{"formula": "Cu2C3N3H3I2", "sg": "Cmc2_1", "xc": "HSE", "calculated direct band gap [eV]": 2.16, "calculated band gap with SOC [eV]": 2.00, "calculated direct gap E_g,dir with spin-orbit coupling included [eV]": 2.00}
{"formula": "ordered In0.25Ga0.75N", "sg": "P6_3mc", "xc": "HSE", "calculated direct band gap [eV]": 2.33, "experiment": "In0.25Ga0.75N (alloy, P63mc): band gap 2.55 eV (film, 105 nm, 295 K, optical transmission)"}
{"formula": "rhenium tetrabromide", "sg": "C2/m", "xc": "HSE", "calculated direct band gap [eV]": 1.77}
{"formula": "CeCaLi2Br8", "sg": "P-1", "xc": "HSE", "calculated direct band gap [eV]": 2.28, "calculated band gap with SOC [eV]": 2.07, "calculated direct gap E_g,dir with spin-orbit coupling included [eV]": 2.11}
{"formula": "ordered Hg0.2Cd0.8S", "sg": "I-4", "xc": "HSE", "calculated direct band gap [eV]": 1.73, "calculated band gap with SOC [eV]": 1.71, "mass density [g/cm³]": 5.27, "energy above the convex hull of competing phases [meV per atom]": 3, "experiment": "Hg0.2Cd0.8S (phase not stated): density 5.492 g/cm³ (orthorhombic, calculated from X-ray cell)"}
{"formula": "C8H16Cl2N4O2", "sg": "P2_1", "xc": "HSE", "calculated direct band gap [eV]": 4.81, "calculated band gap with SOC [eV]": 4.77}
{"formula": "MoPaScO6", "sg": "P-31c", "xc": "HSE", "calculated direct band gap [eV]": 1.32}
{"formula": "BaRb4Ge3O9", "sg": "C2", "xc": "r²SCAN", "calculated direct band gap [eV]": 4.01}
{"formula": "C16H10F2O3", "sg": "P-1", "xc": "r2SCAN+rVV10", "calculated direct band gap [eV]": 2.47}
{"formula": "SnSrAs2", "sg": "I-42d", "xc": "r2SCAN+rVV10", "calculated direct band gap [eV]": 0.69}
{"formula": "Ge2Ta2O8(SO4)", "sg": "Cc", "xc": "r²SCAN", "calculated direct band gap [eV]": 4.73, "calculated band gap with SOC [eV]": 4.58}
{"formula": "TaTiSr2O6", "sg": "P-1", "xc": "HSE", "calculated direct band gap [eV]": 1.57, "calculated band gap with SOC [eV]": 1.31}
{"formula": "FeTl2CsCl5", "sg": "I4/mcm", "xc": "HSE", "calculated direct band gap [eV]": 3.56, "calculated band gap with SOC [eV]": 3.45}
{"formula": "Au2BaAs4", "sg": "Fddd", "xc": "HSE", "calculated direct band gap [eV]": 0.87, "calculated band gap with SOC [eV]": 0.69, "calculated direct gap E_g,dir with spin-orbit coupling included [eV]": 0.87}
{"formula": "AlC3NH8Cl2", "sg": "P-1", "xc": "HSE", "calculated direct band gap [eV]": 7.22, "calculated band gap with SOC [eV]": 7.00}
{"formula": "iridium diselenide", "sg": "Pnma", "xc": "HSE", "calculated direct band gap [eV]": 1.16}